DFT results

When Y₃NiAlS₇ (No. 173) is calculated with hybrid DFT (HSE06), the calculated band-gap energy is 2.92 eV.
We ran DFT (r2SCAN) on BaCO3 (C2/c) and found that its calculated band-gap energy is 5.13 eV.
We ran mTASK on LaScO₃ (No. 74) and found that its calculated band-gap energy is 5.64 eV. As measured, LaScO3 (Pnma) has a band gap of 6.0 eV (onset of optical conductivity).
We ran DFT (r2SCAN) on pyrochlore Cd₂Os₂O₇ and found that its calculated band-gap energy is 0.36 eV. When it is measured, the band gap is 0.08 eV (pyrochlore, resistivity).
When Sc₄YN₅ (No. 71) is calculated with DFT (LDA), the calculated band-gap energy is 0.00 eV.
We ran evGW0@r²SCAN on Al₄CO₄ (No. 36) and found that its calculated band-gap energy is 6.36 eV.
We ran HSE06+D3(BJ) on ordered GeS₁.₅Te₀.₅ (No. 6) and found that its calculated band-gap energy is 0.00 eV.
We ran hybrid DFT (HSE06) on Ba3Hf3Si2O13 (P-62m) and found that its calculated band-gap energy is 5.99 eV.
We ran hybrid DFT (HSE06) on RbLi₂VS₄ (No. 40) and found that its calculated band-gap energy is 2.50 eV.
When V₂AlC MAX phase (No. 194) (+4.5% uniaxial strain along [1-100]) is calculated with HISS, the calculated band-gap energy is 0.00 eV. Measurements on unstrained V2AlC (MAX phase, P63/mmc) find a band gap of 0 eV (a metal, no gap).
We ran hybrid DFT (HSE06) on Sn₃BrF₅ (No. 14) and found that its calculated band-gap energy is 3.96 eV.
When calcite CaCO3 (R-3c) is calculated with HSEsol, the calculated band-gap energy is 7.11 eV.
When PdVS2 (R3m) is calculated with DFT (r2SCAN), the calculated band-gap energy is 0.00 eV.
When Rb₂MgNpS₄ (No. 10) is calculated with hybrid DFT (HSE06), the calculated band-gap energy is 2.74 eV.
We ran DFT (r2SCAN) on Tl₃PbAl₇S₁₃ (No. 161) and found that its calculated band-gap energy is 3.32 eV.
We ran hybrid DFT (HSE06) on hexagonal Pd₂Ge and found that its calculated band-gap energy is 0.00 eV.